Calculated properties

Within DFT-r2SCAN, Sr5Cu2Ga [I4/mcm] is found to have an E above hull of 40 meV atom⁻¹, a cohesive energy Ec of 2.58 eV atom⁻¹, a DOS(EF) of 0.65 per eV per atom, a band-structure Sommerfeld coefficient γ_band of 12.32 mJ/(mol K²) and a theoretical density of 3.94 g cm⁻³.
OsGe2 [C2/m] was studied in DFT-r2SCAN, where its E above hull equals 0.0 meV atom⁻¹, its cohesive energy Ec equals 5.35 eV atom⁻¹, its DOS(EF) equals 0.09 per eV per atom, its band-structure Sommerfeld coefficient γ_band equals 0.63 mJ/(mol K²), its theoretical density equals 11.83 g cm⁻³ and its energy of formation including the spin-orbit interaction equals -0.040 eV atom⁻¹. Experiment gives it a density of 11.1 g/cm³ (monoclinic, pycnometric).
Ta6VAl [Pm-3] was studied in DFT-r2SCAN, where its E above hull equals 57 meV atom⁻¹, its cohesive energy Ec equals 7.09 eV atom⁻¹, its DOS(EF) equals 0.93 per eV per atom, its band-structure Sommerfeld coefficient γ_band equals 17.52 mJ/(mol K²), its theoretical density equals 13.98 g cm⁻³ and its energy of formation including the spin-orbit interaction equals -0.090 eV atom⁻¹.
Hf3InN [Cmcm] was studied in DFT-r2SCAN, where its E above hull equals 0.0 meV atom⁻¹, its cohesive energy Ec equals 6.22 eV atom⁻¹, its DOS(EF) equals 0.41 per eV per atom, its band-structure Sommerfeld coefficient γ_band equals 4.85 mJ/(mol K²), its theoretical density equals 12.47 g cm⁻³ and its energy of formation including the spin-orbit interaction equals -0.965 eV atom⁻¹.
Within DFT-r2SCAN, Y3Cu2Au [P4/mmm] is found to have an E above hull of 29 meV atom⁻¹, a cohesive energy Ec of 4.38 eV atom⁻¹, a DOS(EF) of 0.53 per eV per atom, a band-structure Sommerfeld coefficient γ_band of 7.56 mJ/(mol K²), a theoretical density of 7.58 g cm⁻³ and an energy of formation including the spin-orbit interaction of -0.461 eV atom⁻¹.
ScZn11Ge [C2/m] was studied in DFT-r2SCAN, where its E above hull equals 85 meV atom⁻¹, its cohesive energy Ec equals 1.93 eV atom⁻¹, its DOS(EF) equals 0.25 per eV per atom, its band-structure Sommerfeld coefficient γ_band equals 7.8 mJ/(mol K²) and its theoretical density equals 7.05 g cm⁻³.
MnNi4Pt [F-43m] was studied in DFT-r2SCAN, where its E above hull equals 115 meV atom⁻¹, its cohesive energy Ec equals 4.72 eV atom⁻¹, its DOS(EF) equals 0.95 per eV per atom, its band-structure Sommerfeld coefficient γ_band equals 13.44 mJ/(mol K²), its theoretical density equals 11.21 g cm⁻³ and its energy of formation including the spin-orbit interaction equals -0.135 eV atom⁻¹.
Within DFT-r2SCAN, Hf3N2 [P-3m1] is found to have an E above hull of 98 meV atom⁻¹, a cohesive energy Ec of 7.24 eV atom⁻¹, a DOS(EF) of 0.51 per eV per atom, a band-structure Sommerfeld coefficient γ_band of 5.95 mJ/(mol K²), a theoretical density of 13.54 g cm⁻³ and an energy of formation including the spin-orbit interaction of -1.509 eV atom⁻¹.
La3ZnAl3Ge2 [P-62m] was studied in DFT-r2SCAN, where its E above hull equals 71 meV atom⁻¹, its cohesive energy Ec equals 4.19 eV atom⁻¹, its DOS(EF) equals 0.32 per eV per atom, its band-structure Sommerfeld coefficient γ_band equals 6.75 mJ/(mol K²) and its theoretical density equals 5.68 g cm⁻³.
Within DFT-r2SCAN, LaNiSi [P63/mmc] is found to have an E above hull of 33 meV atom⁻¹, a cohesive energy Ec of 5.14 eV atom⁻¹, a DOS(EF) of 0.89 per eV per atom, a band-structure Sommerfeld coefficient γ_band of 6.33 mJ/(mol K²) and a theoretical density of 6.07 g cm⁻³. In experiments on LaNiSi (I41md), the Sommerfeld coefficient is 8.88 mJ/(mol K²) (from the normal-state heat capacity, on a polycrystal).
Within DFT-r2SCAN, NbCoNiZn [F-43m] is found to have an E above hull of 5 meV atom⁻¹, a cohesive energy Ec of 4.54 eV atom⁻¹, a DOS(EF) of 0.18 per eV per atom, a band-structure Sommerfeld coefficient γ_band of 1.72 mJ/(mol K²) and a theoretical density of 8.79 g cm⁻³.
Within DFT-r2SCAN, MoCrCo2 [P4/mmm] is found to have an E above hull of 195 meV atom⁻¹, a cohesive energy Ec of 4.45 eV atom⁻¹, a DOS(EF) of 0.64 per eV per atom, a band-structure Sommerfeld coefficient γ_band of 6.04 mJ/(mol K²) and a theoretical density of 9.00 g cm⁻³.
Ni12Ga3Si [P4/mmm] was studied in DFT-r2SCAN, where its E above hull equals 1 meV atom⁻¹, its cohesive energy Ec equals 4.63 eV atom⁻¹, its DOS(EF) equals 0.59 per eV per atom, its band-structure Sommerfeld coefficient γ_band equals 22.2 mJ/(mol K²) and its theoretical density equals 8.96 g cm⁻³.
Within DFT-r2SCAN, HfZr2Mn8Al [P3m1] is found to have an E above hull of 41 meV atom⁻¹, a cohesive energy Ec of 4.09 eV atom⁻¹, a DOS(EF) of 0.65 per eV per atom, a band-structure Sommerfeld coefficient γ_band of 18.4 mJ/(mol K²), a theoretical density of 7.32 g cm⁻³ and an energy of formation including the spin-orbit interaction of -0.159 eV atom⁻¹.
Within r²SCAN+rVV10, Cs3YTh2Te6 [C2/m] is found to have an E above hull of 22 meV atom⁻¹, a cohesive energy Ec of 4.35 eV atom⁻¹, a DOS(EF) of 0.53 per eV per atom, a band-structure Sommerfeld coefficient γ_band of 15.1 mJ/(mol K²), a theoretical density of 6.04 g cm⁻³ and an energy of formation including the spin-orbit interaction of -1.477 eV atom⁻¹.
Within DFT-r2SCAN, CeNiB4 [I4/mmm] is found to have an E above hull of 0.0 meV atom⁻¹, a cohesive energy Ec of 6.18 eV atom⁻¹, a DOS(EF) of 0.69 per eV per atom, a band-structure Sommerfeld coefficient γ_band of 9.78 mJ/(mol K²) and a theoretical density of 6.50 g cm⁻³.
CoRhZnSn [F-43m] was studied in DFT-r2SCAN, where its E above hull equals 93 meV atom⁻¹, its cohesive energy Ec equals 3.95 eV atom⁻¹, its DOS(EF) equals 0.28 per eV per atom, its band-structure Sommerfeld coefficient γ_band equals 2.64 mJ/(mol K²), its theoretical density equals 9.98 g cm⁻³ and its energy of formation including the spin-orbit interaction equals -0.223 eV atom⁻¹.
Hf2VPtN [P4/mmm] was studied in DFT-r2SCAN, where its E above hull equals 53 meV atom⁻¹, its cohesive energy Ec equals 6.83 eV atom⁻¹, its DOS(EF) equals 0.16 per eV per atom, its band-structure Sommerfeld coefficient γ_band equals 1.90 mJ/(mol K²), its theoretical density equals 13.49 g cm⁻³ and its energy of formation including the spin-orbit interaction equals -1.256 eV atom⁻¹.
RhPt3Al2 [Pmc21] was studied in DFT-r2SCAN, where its E above hull equals 10 meV atom⁻¹, its cohesive energy Ec equals 5.81 eV atom⁻¹, its DOS(EF) equals 0.41 per eV per atom, its band-structure Sommerfeld coefficient γ_band equals 5.82 mJ/(mol K²), its theoretical density equals 14.35 g cm⁻³ and its energy of formation including the spin-orbit interaction equals -0.843 eV atom⁻¹.
Within DFT-r2SCAN, HfCuGa [P-6m2] is found to have an E above hull of 18 meV atom⁻¹, a cohesive energy Ec of 4.81 eV atom⁻¹, a DOS(EF) of 0.20 per eV per atom, a band-structure Sommerfeld coefficient γ_band of 1.44 mJ/(mol K²), a theoretical density of 10.75 g cm⁻³ and an energy of formation including the spin-orbit interaction of -0.448 eV atom⁻¹.
Within DFT-r2SCAN, RbFeOsP2 [I-4m2] is found to have an E above hull of 0.0 meV atom⁻¹, a cohesive energy Ec of 4.54 eV atom⁻¹, a DOS(EF) of 0.51 per eV per atom, a band-structure Sommerfeld coefficient γ_band of 6.00 mJ/(mol K²), a theoretical density of 6.39 g cm⁻³ and an energy of formation including the spin-orbit interaction of -0.475 eV atom⁻¹.
PdIrSe4 [P2/m] was studied in r²SCAN+rVV10, where its E above hull equals 15 meV atom⁻¹, its cohesive energy Ec equals 4.16 eV atom⁻¹, its DOS(EF) equals 0.28 per eV per atom, its band-structure Sommerfeld coefficient γ_band equals 4.02 mJ/(mol K²), its theoretical density equals 8.56 g cm⁻³ and its energy of formation including the spin-orbit interaction equals -0.355 eV atom⁻¹.
Ag4Cl6F [C2] was studied in r²SCAN+rVV10, where its E above hull equals 56 meV atom⁻¹, its cohesive energy Ec equals 2.61 eV atom⁻¹, its DOS(EF) equals 0.52 per eV per atom, its band-structure Sommerfeld coefficient γ_band equals 13.4 mJ/(mol K²) and its theoretical density equals 4.30 g cm⁻³.
Ta4W3 [Cm] was studied in DFT-r2SCAN, where its E above hull equals 15 meV atom⁻¹, its cohesive energy Ec equals 8.04 eV atom⁻¹, its DOS(EF) equals 0.75 per eV per atom, its band-structure Sommerfeld coefficient γ_band equals 12.32 mJ/(mol K²), its theoretical density equals 17.8 g cm⁻³ and its energy of formation including the spin-orbit interaction equals -0.077 eV atom⁻¹.
Within DFT-r2SCAN, Pd3Au2Sn2 [C2/m] is found to have an E above hull of 67 meV atom⁻¹, a cohesive energy Ec of 3.97 eV atom⁻¹, a DOS(EF) of 0.35 per eV per atom, a band-structure Sommerfeld coefficient γ_band of 5.81 mJ/(mol K²), a theoretical density of 12.87 g cm⁻³ and an energy of formation including the spin-orbit interaction of -0.300 eV atom⁻¹.
Within DFT-r2SCAN, MgZrCo2 [P4/mmm] is found to have an E above hull of 74 meV atom⁻¹, a cohesive energy Ec of 4.33 eV atom⁻¹, a DOS(EF) of 0.29 per eV per atom, a band-structure Sommerfeld coefficient γ_band of 2.76 mJ/(mol K²) and a theoretical density of 6.25 g cm⁻³.
Within DFT-r2SCAN, Th2Zn2In [Cmmm] is found to have an E above hull of 0.0 meV atom⁻¹, a cohesive energy Ec of 3.82 eV atom⁻¹, a DOS(EF) of 0.65 per eV per atom, a band-structure Sommerfeld coefficient γ_band of 7.70 mJ/(mol K²), a theoretical density of 9.71 g cm⁻³ and an energy of formation including the spin-orbit interaction of -0.380 eV atom⁻¹.
Nb2Co6B [Fm-3m] was studied in DFT-r2SCAN, where its E above hull equals 113 meV atom⁻¹, its cohesive energy Ec equals 5.37 eV atom⁻¹, its DOS(EF) equals 0.47 per eV per atom, its band-structure Sommerfeld coefficient γ_band equals 9.90 mJ/(mol K²) and its theoretical density equals 9.07 g cm⁻³.
Ca2CuSn6 [Amm2] was studied in DFT-r2SCAN, where its E above hull equals 39 meV atom⁻¹, its cohesive energy Ec equals 3.40 eV atom⁻¹, its DOS(EF) equals 0.34 per eV per atom, its band-structure Sommerfeld coefficient γ_band equals 7.20 mJ/(mol K²), its theoretical density equals 5.97 g cm⁻³ and its energy of formation including the spin-orbit interaction equals -0.329 eV atom⁻¹.
Within DFT-r2SCAN, Zr3N [Cmme] is found to have an E above hull of 62 meV atom⁻¹, a cohesive energy Ec of 6.44 eV atom⁻¹, a DOS(EF) of 0.58 per eV per atom, a band-structure Sommerfeld coefficient γ_band of 5.48 mJ/(mol K²) and a theoretical density of 6.61 g cm⁻³.
Ni3Cu3Zn2B [P-62m] was studied in DFT-r2SCAN, where its E above hull equals 50 meV atom⁻¹, its cohesive energy Ec equals 4.00 eV atom⁻¹, its DOS(EF) equals 0.39 per eV per atom, its band-structure Sommerfeld coefficient γ_band equals 8.37 mJ/(mol K²) and its theoretical density equals 8.65 g cm⁻³.
Ni3Al5 [C2/c] was studied in DFT-r2SCAN, where its E above hull equals 114 meV atom⁻¹, its cohesive energy Ec equals 4.48 eV atom⁻¹, its DOS(EF) equals 0.22 per eV per atom, its band-structure Sommerfeld coefficient γ_band equals 4.16 mJ/(mol K²) and its theoretical density equals 5.00 g cm⁻³.